Simulation summary

β-cobalt sulfate by r2SCAN+U → mean linear CTE at room temperature 12.4 ppm/K, full-QHA average linear expansion coefficient α at room temperature 13.5 ppm/K, Gruneisen constant at room temperature 1.24, thermal pressure coefficient at room temperature 2.9 MPa/K, volumetric expansion from zero-point vibrations relative to the static lattice 0.88 % of volume, volume V at room temperature 11.61 Å³ per atom [experiment: volume 11.45 Å³/atom (diffraction)]
silicon diselenide in P21/c, (100) facet by the study of adsorption in HSE06+D4 (starting from r2SCAN+rVV10's structures) → E_ads of CO (HSE06+D4) -0.18 eV
Ge5C in P3m1 by DFT (PBEsol) → lowest Γ-point phonon frequency excluding acoustic modes (imaginary reported as negative) 55.98 cm-1
V4SiTe4 in Pbam by r2SCAN+rVV10 → maximum phonon frequency 650 cm-1, mean phonon frequency 203 cm-1, ΘD from the first moment of the phonon DOS 389 K, largest gap in the vibrational density of states (VDOS) 13 cm-1, phonon zero-point energy EZP 37.7 meV atom⁻¹, specific heat cv at 298 K 0.274 J g⁻¹ K⁻¹
K2CdPb in Cmcm, holes by HSE06 with spin–orbit coupling → peak thermoelectric power factor per relaxation time at room temperature 21 ×10¹⁰ W/(m K² s), peak thermoelectric power factor per relaxation time at 600 K 39 ×10¹⁰ W/(m K² s), peak thermoelectric power factor per relaxation time at 900 K 49 ×10¹⁰ W/(m K² s)
anatase titanium dioxide in I41/amd, aluminum substitutional on titanium (AlTi) by hybrid DFT (HSE06) (remark: the host may rearrange around Al_Ti(+1)) → ε(+/0) − Ev 0.61 eV, Ec − ε(+/0) 3.04 eV
NaVO2F2 in P21 by DFT (r2SCAN) → principal EFG component Vzz at the Na site -0.44 ×10²¹ V/m², electric field gradient asymmetry η at the sodium nucleus 0.99, magnitude of the Na quadrupole coupling constant 1.11 MHz, highest ν_NQR(Na) 0.642 MHz, principal EFG component Vzz at the V site -4.74 ×10²¹ V/m², electric field gradient asymmetry η at the vanadium nucleus 0.88
InSe3 in P1, missing selenium atom (VSe), site 1a at 0.98 0.73 0.35 by r2SCAN+rVV10 with HSE06 band edges (remark: further charges may be stable) → ε(2+/+) − Ev 0.09 eV, Ec − ε(2+/+) 1.31 eV, ε(+/0) − Ev 0.27 eV, Ec − ε(+/0) 1.14 eV
Cr17FeSi36 in P4/mmm, compare: mixture by DFT (PBEsol) → GGA-PBEsol atomic volume 11.60 Å³ per atom, E_form at the PBEsol level -0.470 eV per atom, maximum atomic moment m_max at the PBEsol level 0.84 Bohr magnetons
Zr4NiCo in I422 by DFT (r2SCAN) → lowest Γ-point phonon frequency excluding acoustic modes (imaginary reported as negative) 106.0 cm-1
CuPt-ordered In2AsP in R3m by r2SCAN and r2SCAN+rVV10 → ε∞ 11.1, ionic contribution to the dielectric constant 2.89, RI 3.33, birefringence Δn 0.021, normal-incidence reflectivity from ε∞ 0.289, clamped-ion polarisability 19.7 Å³ per formula unit
TiNb2C3 in C2/m by DFT (r2SCAN) → degree of cancellation of the positive thermal expansivity contribution by negative-γ phonon modes at room temperature (r2SCAN meta-GGA) 0.00 %, r2SCAN full-QHA average linear CTE at room temperature 6.5 ppm/K
FePtCu2 in I4/mmm by hybrid DFT (HSE06) → computed E_gap 0.00 eV
InGaS2 in C2 by DFT (PBEsol) → me* 0.38 mₑ
Mg4AgAu15 in P4/mmm by DFT (r2SCAN) → λ at the reflectance dip 480 nm, reflectance at the local minimum of the reflection spectrum 50 %
SrSn4 in Cmcm by DFT (r2SCAN) → PDOS(EF) of strontium 4d orbitals per eV per atom of Sr 0.32, PDOS(EF) of tin 5s orbitals per eV per atom of Sn 0.074, PDOS(EF) of tin 5p orbitals per eV per atom of Sn 0.40
Sc4RuPd3 in P4/mmm by DFT (r2SCAN) → Drude plasma frequency in the a direction 5.0 eV, c-axis plasma frequency 6.2 eV
Ca2LaAl9 in R-3m by PET-OMat-S (machine-learned potential) → volume per atom 20.7 Å³ per atom
Hg2USe2 in C2/m by r2SCAN+rVV10 → principal EFG component Vzz at the Se site 1.18 ×10²¹ V/m², electric field gradient asymmetry η at the selenium nucleus 0.69
LaRuPbSi in P21/m, +2% uniaxial strain along [010], other dimensions held by optB88-vdW → density of states within about 0.2 eV of the Fermi energy 0.406 states/eV per atom
Li2SrZn2Ge2 in R-3m by DFT (r2SCAN) → g(EF) 0.20 per eV per atom
iron(II) oxide in P42/mmc by hybrid DFT (HSE06) → largest local moment 3.41 Bohr magnetons, spontaneous magnetization 0.00 T, min(E_non-FM) − EFM -80 meV per magnetic atom [experiment: FeO (Fm-3m): ordered moment 4.03 μB (for Fe, for the composition Fe₀.₉₉O, at 8 K, by neutron diffraction, on a powder)]
Ba(BF4)F in Pmn21 by DFT (r2SCAN) (remark: has imaginary modes) → static dielectric constant ε0 6.9
KTl3In2Br6 in C2/m by r2SCAN with spin–orbit coupling → spin splitting ΔEVB 0.00 meV, valence-band spin-splitting constant 0.00 eV Å, spin splitting of the conduction band 0.00 meV, conduction-band spin-splitting coefficient α 0.00 eV Å
RbLuCuTe3 in Cmcm by r2SCAN+rVV10 → average partial charge on rubidium by Bader partitioning 0.79 e, average partial charge on lutetium by Bader partitioning 1.77 e, average partial charge on copper by Bader partitioning 0.18 e, average partial charge on tellurium by Bader partitioning -0.91 e
In2IClBr4 in P1 by HSE06+D3(BJ) → lowest Γ-point phonon frequency excluding acoustic modes (imaginary reported as negative) 49.13 cm-1
Hf2Pd in I4/mmm by DFT (r2SCAN) → enthalpy of formation -0.53 eV per atom
NiCu2Zn6 in P-3m1 by DFT (r2SCAN) → ε2 at 3 eV excluding the intraband (Drude) term 9.6, ε2 at 5 eV excluding the intraband (Drude) term 6.4
Rb3SrCd2Br9 in P-3m1 by hybrid DFT (HSE06) → computed E_gap 3.42 eV
BaY4Al5 in P4/mmm by DFT (r2SCAN) → principal EFG component Vzz at the Ba site -11.5 ×10²¹ V/m², electric field gradient asymmetry η at the barium nucleus 0.00, magnitude of the Ba quadrupole coupling constant 65.7 MHz, highest ν_NQR(Ba) 32.8 MHz
Sr2RuFeO6 in C2/m, +1% uniaxial strain along [100] by DFT (PBEsol) → computed E_gap 0.00 eV
Tl4Nd3BiS8 in R-3m by r2SCAN+rVV10 → closest Bi–S contact distance 2.84 Å, closest Nd–S contact distance 2.84 Å, closest Tl–S contact distance 3.22 Å